According to r2SCAN, intermetallic Zr8V (I4/mmm, No. 139) (+3% equibiaxial strain in (001)) has a lattice constant a of 11.45 Å, a lattice constant c of 3.108 Å, a density of 6.368 g/cm³, a mean distance to the nearest neighbour of 3.010 Å, a shortest distance from Zr to its first shell of neighbours of 2.932 Å and a longest distance from Zr to its first shell of neighbours of 3.516 Å. At the PBEsol level, intermetallic Mn3Pt4Ni4 (Immm, No. 71) (-2.25% equibiaxial strain in (001)) (remark: not the ground state) shows a lattice constant a of 2.634 Å, a lattice constant b of 3.451 Å, a lattice constant c of 29.98 Å, a density of 14.38 g/cm³, a mean distance to the nearest neighbour of 2.532 Å and a shortest distance from Mn to its first shell of neighbours of 2.487 Å. At the PBEsol level, intermetallic LaZn2 (Imma, No. 74) shows a lattice constant a of 4.605 Å, a lattice constant b of 7.523 Å, a lattice constant c of 7.283 Å, a density of 7.100 g/cm³, a mean distance to the nearest neighbour of 2.755 Å and a shortest distance from Zn to its first shell of neighbours of 2.580 Å. As measured, LaZn2 (Imma) has a = 4.689, b = 7.638, c = 7.593 Å (diffraction, on the paper's own axes). At the HSE06 level, Ag2GeHgS4 (I-42m, No. 121) (-2% equibiaxial strain in (001)) shows a lattice constant a of 5.512 Å, a lattice constant c of 12.11 Å, a density of 5.569 g/cm³, a mean distance to the nearest neighbour of 2.352 Å, a shortest distance from Ge to its first shell of neighbours of 2.228 Å and a longest distance from Ge to its first shell of neighbours of 2.228 Å. Experimentally, unstrained Ag2GeHgS4 (orthorhombic) has a density of 5.629 g/cm³ (X-ray density). According to HSE06, SrB2S4 (R-3) has a lattice constant a of 8.665 Å, a lattice constant c of 22.20 Å, a density of 2.459 g/cm³, a mean distance to the nearest neighbour of 1.982 Å, a shortest distance from B to its first shell of neighbours of 1.786 Å and a longest distance from B to its first shell of neighbours of 1.807 Å. In experiments on it, a = 8.605, c = 21.542 Å (diffraction). According to r2SCAN, the zirconium titanium niobium germanide Zr3TiNb2Ge4 (Amm2, No. 38) has a lattice constant a of 3.722 Å, a lattice constant b of 9.881 Å, a lattice constant c of 9.765 Å, a density of 7.379 g/cm³, a mean distance to the nearest neighbour of 2.632 Å and a shortest distance from Zr to its first shell of neighbours of 2.706 Å. At the optB88-vdW level, antiperovskite CMgNi3 shows a lattice constant a of 3.816 Å. Experimentally, it has a = 3.81 Å (powder). According to r2SCAN, intermetallic RhCu5 (R32, No. 155) has a lattice constant a of 4.437 Å, a lattice constant c of 12.63 Å, a density of 9.732 g/cm³ and a mean distance to the nearest neighbour of 2.553 Å. At the r2SCAN level, gallium on the germanium site (next to 6 Ni and 3 Pd) in palladium nickel germanide PdNiGe (P31m, No. 157) (substituted fraction x = 1/9) shows a lattice constant a of 6.214 Å, a lattice constant c of 3.600 Å, a mean distance from the doped site to its 9 nearest neighbours of 2.441 Å and a change in volume per atom of 0.046 %. According to r2SCAN, chalcopyrite AgInS2 has a lattice constant a of 5.891 Å, a lattice constant c of 11.33 Å, a density of 4.846 g/cm³ and a mean distance to the nearest neighbour of 2.499 Å. Experiment gives AgInS2 (I-42d) a = 5.82 Å (chalcopyrite, 300 K) and a density of 4.97 g/cm³ (chalcopyrite). At the PBE0 level, β-AgI shows a lattice constant a of 4.681 Å and a lattice constant c of 7.637 Å. Experimentally, it has a = 4.58, c = 7.49 Å (hexagonal, X-ray diffraction). At the PBEsol level, intermetallic Mg5PdZn2 (Fmmm, No. 69) (remark: doubtful: the k-mesh, or the interpolation on it, may be too coarse) shows a lattice constant a of 9.735 Å, a lattice constant b of 9.809 Å and a lattice constant c of 12.38 Å. According to r2SCAN, ordered Sn0.9Si0.1 (R3m, No. 160) (+1% equibiaxial strain in (0001)) has a lattice constant a of 4.615 Å, a lattice constant c of 55.67 Å, a density of 5.320 g/cm³, a mean distance to the nearest neighbour of 2.782 Å, a shortest distance from Sn to its first shell of neighbours of 2.614 Å and a longest distance from Sn to its first shell of neighbours of 2.853 Å. At the PBEsol level, bismuth on the tellurium site in magnesium telluride MgTe (Imm2, No. 44) (doped at 1 in 16, biaxially strained by +0.5% in the (110) plane) shows a lattice constant a of 4.546 Å, a lattice constant b of 4.577 Å, a lattice constant c of 6.473 Å, a mean distance from the doped site to its 4 nearest neighbours of 2.851 Å and a change in volume per atom of 0.294 %. According to OFR2, spinel Cr2Se4Zn has a lattice constant a of 10.420 Å. Experiment gives Cr2Se4Zn (Fd-3m) a = 10.443 Å (cubic). According to PBE, the cesium cadmium telluride Cs2Cd3Te4 (Ibam, No. 72) has a lattice constant a of 6.893 Å, a lattice constant b of 13.428 Å and a lattice constant c of 15.811 Å. In the lab, Cs2Cd3Te4 (Ibam) shows a = 6.667, b = 13.01, c = 15.39 Å (diffraction, on the paper's own axes).